{"compound": "Y10Sn3Sb3", "space_group": "P-62m", "method": "r2SCAN+rVV10", "remark": "the magnetic order is undecided", "net spin moment [μB per atom]": 0.00}
{"compound": "Pb₈O₇S", "space_group": "Pm", "method": "r2SCAN+rVV10", "net spin moment [μB per atom]": 0.00}
{"compound": "monazite-type calcium selenate", "space_group": "P2₁/c", "method": "DFT (r2SCAN)", "net spin moment [μB per atom]": 0.00}
{"compound": "trihafnium tetranitride", "space_group": "Pnma", "method": "DFT (r2SCAN)", "net spin moment [μB per atom]": 0.00}
{"compound": "Ag₃NpF₈", "space_group": "I4/mmm", "method": "DFT (r2SCAN)", "net spin moment [μB per atom]": 0.17}
{"compound": "ScNi12", "space_group": "I4/mmm", "method": "DFT (r2SCAN)", "net spin moment [μB per atom]": 0.55}
{"compound": "Fe₄CoAl₂(0001)", "space_group": "R-3m", "system": "17.3 Å thick layer", "method": "vdW-DF2", "net spin moment [μB per atom]": 1.22}
{"compound": "FeNi₉Zn₂", "space_group": "P4/mmm", "method": "DFT-PBEsol", "net spin moment [μB per atom]": 0.51}
{"compound": "CsTlHg₂Se₄", "space_group": "I222", "method": "hybrid DFT (HSE06)", "net spin moment [μB per atom]": 0.00}
{"compound": "Sc2Mn2Zn15", "space_group": "R-3m", "method": "DFT (r2SCAN)", "net spin moment [μB per atom]": 0.00}
{"compound": "AgCuPO4", "space_group": "I-4", "method": "r2SCAN+U", "net spin moment [μB per atom]": 0.00}
{"compound": "alpha-CoV2O6", "space_group": "C2/m", "method": "r2SCAN+U+rVV10", "net spin moment [μB per atom]": 0.00, "observed": "saturation moment per atom = 0.5 μB (powder, in a saturating field, 2 K, SQUID-VSM)"}
{"compound": "Cu₂₃Ag₁₇", "space_group": "P1", "method": "DFT (r2SCAN)", "net spin moment [μB per atom]": 0.00}
{"compound": "MnCu5In2", "space_group": "P4/mmm", "method": "DFT (r2SCAN)", "net spin moment [μB per atom]": 0.00}
{"compound": "RbVCl3", "space_group": "P63/mmc", "method": "WC", "remark": "not the ground state", "net spin moment [μB per atom]": 0.45}
{"compound": "PdCo₂Pt₅Ni₂", "space_group": "P2/m", "system": "+1% uniaxial deformation along [100]", "method": "vdW-DF2", "net spin moment [μB per atom]": 0.67}
{"compound": "Ga₃SbSe₃", "space_group": "R3m", "method": "r2SCAN+rVV10", "net spin moment [μB per atom]": 0.00}
{"compound": "Ca₈N", "space_group": "Fm-3m", "method": "DFT (r2SCAN)", "net spin moment [μB per atom]": 0.10}
{"compound": "Rh₃Sn₂Si", "space_group": "P-62m", "method": "DFT (r2SCAN)", "net spin moment [μB per atom]": 0.00}
{"compound": "Ba₃Cr₂ZrO₉", "space_group": "C2", "method": "r2SCAN+U", "net spin moment [μB per atom]": 0.00}
{"compound": "Al₆Am₄PoO₁₂", "space_group": "I-43m", "method": "DFT (r2SCAN)", "net spin moment [μB per atom]": 1.22}
{"compound": "AgAu₈In₂", "space_group": "Immm", "method": "DFT (r2SCAN)", "net spin moment [μB per atom]": 0.00}
{"compound": "BaLaSn₂SiP₃S₁₂", "space_group": "P1", "method": "SCAN", "net spin moment [μB per atom]": 0.00}
{"compound": "Ti₅TaSb₂", "space_group": "P-4m2", "method": "DFT (r2SCAN)", "net spin moment [μB per atom]": 0.55}